Task: estimate the r²SCAN+rVV10 result for AlSe (P6̄m2).
Answer: atomic volume 25.0 Å³/atom

Task: estimate the r²SCAN+U result for Na₄CuO₃ (Cm).
Answer: atomic volume 13.2 Å³/atom

Q: What does DFT (PBEsol) give for Ba₃MgO₄ (Cmmm)?
A: The atomic volume is 18.3 Å³/atom.

Task: estimate the r2SCAN meta-GGA result for V₅Ru (Cmmm).
Answer: atomic volume 13.2 Å³/atom

Task: estimate the MACE-MPA-0 (machine-learned potential) result for BaMnCoP₂ (I4̄m2).
Answer: atomic volume 18.3 Å³/atom

Q: What does r²SCAN+U give for Er2Cu(SO4)2(SeO3)2 (P-1)?
A: The atomic volume is 13.0 Å³/atom.

Task: estimate the HSE06 hybrid DFT result for CaMg₂CdTe₃Se (Fmm2).
Answer: atomic volume 27.1 Å³/atom

Q: What does r2SCAN meta-GGA give for RbTlBe2F8 (C2/m)?
A: The atomic volume is 15.4 Å³/atom.

Q: What does r2SCAN meta-GGA give for BiAtO₂ (R3̄m)?
A: The atomic volume is 21.3 Å³/atom.

Q: What does BEEF-vdW give for KLaSn₂O₆ (Imm2)?
A: The atomic volume is 14.0 Å³/atom.

Q: What does r2SCAN meta-GGA give for Hf5Cd3 (P4/mmm)?
A: The atomic volume is 21.3 Å³/atom.

Task: estimate the r2SCAN meta-GGA result for GaTa₃N₆ (P1).
Answer: atomic volume 12.4 Å³/atom

Q: What does HSE06 hybrid DFT give for Zn2GeSe4 (I-4)?
A: The atomic volume is 24.2 Å³/atom.

Task: estimate the PET-OMat-S (machine-learned potential) result for Nb₂PtPd₃ (Pmm2).
Answer: atomic volume 16.0 Å³/atom

Q: What does HISS give for VAu₂ (I4/mmm) (remark: not the ground state; doubtful)?
A: The atomic volume is 17.5 Å³/atom.
Measurements on VAu2 (Cmcm) find a volume of 15.93 Å³/atom (diffraction).

Task: estimate the DFT (PBEsol) result for RuNi₄ (I4/m).
Answer: atomic volume 10.9 Å³/atom